Calculated properties

At the r2SCAN with HSE06 band edges level, a missing hydrogen atom in RbH2PO2 in Pnma (4c lattice site at (-0.02, 0.25, 0.55) in reduced coordinates) (remark: From another starting structure this defect rearranged the whole cell, so a lower form exists, its energies are upper limits, and its levels may be wrong) shows a number of unpaired electrons in the +1 charge state of 0.00, a number of unpaired electrons in the 0 charge state of 1 and a number of unpaired electrons in the -1 charge state of 0.00.
According to r2SCAN+rVV10, Sr2MgBi2 in Cmc2_1 (at a temperature of 300 K) has a phonon thermal conductivity (κph) of 1.5 W m-1 K-1, a κ_lat without phonon-isotope scattering of 1.5 W m-1 K-1, a lattice thermal conductivity at a grain size of 100 nm of 1.1 W m-1 K-1, a lattice thermal diffusivity αL of 1.4 mm²/s, a ρc_v of 1.14 MJ/(m³ K) and a heat-capacity-weighted anharmonic phonon linewidth as a percentage of frequency of 1.9.
At the r2SCAN level, AgPbBr3 in Pm shows a lowest optical phonon frequency at Γ (imaginary shown as negative) of 16.46 cm-1, an average ε∞ of 4.086 and a zero-frequency electronic refractive index (directional average) of 2.021.
At the r2SCAN level, BaLaMg2Rh in P4/mmm shows a DOS at the Fermi level of 0.62 per eV per atom.
According to rev-vdW-DF2, delta-GaSe in P63mc (+2.4% shear strain between [11-20] and [0001]) has a hole effective mass (harmonic mean over directions) of 0.192 mₑ, a strain energy Es of 0.394 meV per atom and a σ_shear of 0.212 GPa. Measurements on GaSe (P63mc) find a hole mass of 1.17 m_e (film, 3 layers, in the basal plane, room-temperature ARPES).
At the r2SCAN level, Si on Hf's site next to Si on Hf's site in HfZrO4 in Pc (an ordered alloy) (remark: the host may rearrange around Si_Hf–Si_Hf(+2)) shows an association energy for (Si_Hf-Si_Hf) (q = +2) formed from Si_Hf (q = +1) + Si_Hf (q = +1) (positive if bound) of 0.97 eV.
At the HSE06+BSE level, xenotime-type LuPO4 (remark: doubtful) shows a binding energy of the lowest zero-momentum exciton of 2.099 eV, a photon energy of the first optically allowed exciton resonance of 5.964 eV and a n at 589 nm including e–h interaction of 1.865. Experimentally, it has a refractive index of 1.855 (at 589 nm, along c).
At the AMSET without the carriers' screening of phonons (r2SCAN's bands fitted to HSE06's, with spin-orbit coupling) level, BaSe2S in P21 (temperature: 900, bands: hse06, carriers: electrons, doping: 19) shows an AMSET-predicted Seebeck coefficient α at 900 K for 10¹⁹ cm⁻³ electron doping of -470 μV K⁻¹, a peak n-type thermoelectric power factor S²σ at 900 K from AMSET of 6.1 μW/(cm K²), a (S²σ)_max along the best-performing axis (n-type, T = 900 K, AMSET) of 9.0 μW/(cm K²), an AMSET peak σS² along the most favourable axis divided by σS² along the least favourable axis at equal n-type doping and 900 K of 1.9 and a peak dimensionless figure of merit for electron carriers at 900 K with an assumed phonon thermal conductivity κph of 0.41.
At the r2SCAN level, Na and Os on each other's sites in NaOsO3 in Pnma (charge: 0) shows a site-exchange energy for two neighboring atoms of 3.52 eV.
According to r2SCAN, LuThPd2 in Amm2 has an ε″ (interband, 0.5 eV) of 79, an ε″ (interband, 0.75 eV) of 53, an ε″ (interband, 1 eV) of 33, an ε″ (interband, 1.25 eV) of 21, an ε″ (interband, 1.5 eV) of 17 and an ε″ (interband, 2 eV) of 13.
At the r2SCAN level, MnCuAl2 in P4/mmm shows an average net Bader charge per Mn atom of -0.54 e, an average net Bader charge per Cu atom of -1.38 e and an average net Bader charge per Al atom of 0.96 e.
According to r2SCAN+U, Cu2FeAlO4 in P-3m1 (at a temperature of 600 K) has a lattice thermal conductivity along the a axis of 10 W m-1 K-1, a b-direction phonon thermal conductivity kph of 10 W m-1 K-1 and a c-axis lattice thermal conductivity of 16 W m-1 K-1.
At the r2SCAN level, HgF2 in Fm-3m shows a single-crystal elastic constant C11 of 159 GPa, a single-crystal elastic constant C12 of 78.9 GPa and a single-crystal elastic constant C44 of 10.5 GPa.
At the r2SCAN level, Cu2Be in Fm-3m shows a shear modulus μ of 52 GPa and a Young's modulus of 140 GPa.
At the r2SCAN level, Sc2Pd9In in P4/mmm shows a maximum ρλ over the transport axes of 24.1 ×10⁻¹⁶ Ω m².
According to r2SCAN, the (101) surface of GdRu2Ge2 in I4/mmm (ending in Ge over Ru) has an outward displacement of the outermost Ge atoms relative to the slab centre of 0.02 Å.